Computed values

Crystal, Space group, Method, Result, observed
C14H26AuF6N10Ni2O4P, P-1, r2SCAN+rVV10, electron DOS mass m_de 19 m0; effective density of states for electrons at T = 300 K 2.1e+21 cm^-3; energy separation to the next conduction band of the same spin 0.33 eV; effective hole mass 10 m0; hole density-of-states effective mass 6.1 m0; VB effective density of states at 300 K 3.8e+20 cm^-3, -
fluorite-type nickel disilicide, -, rVV10, volume per atom 13.7 Å³/atom, volume = 13.17 Å³/atom (diffraction)
ScAg2Ga, P63/mmc, r2SCAN, "unscreened Drude plasma energy 4.33 eV; minimum principal-axis bare plasma energy ħω_p,min 3.14 eV; position of the lowest plasmon resonance 11.97 eV; absorptance averaged over the solar spectrum in the opaque limit 43 %; T_vis of a 10 nm film 24 %; energy width ΔE of the hyperbolic window 0.00 eV", -
YMg3Rh4, No. 123, r2SCAN, volume per atom 16.1 Å³/atom, -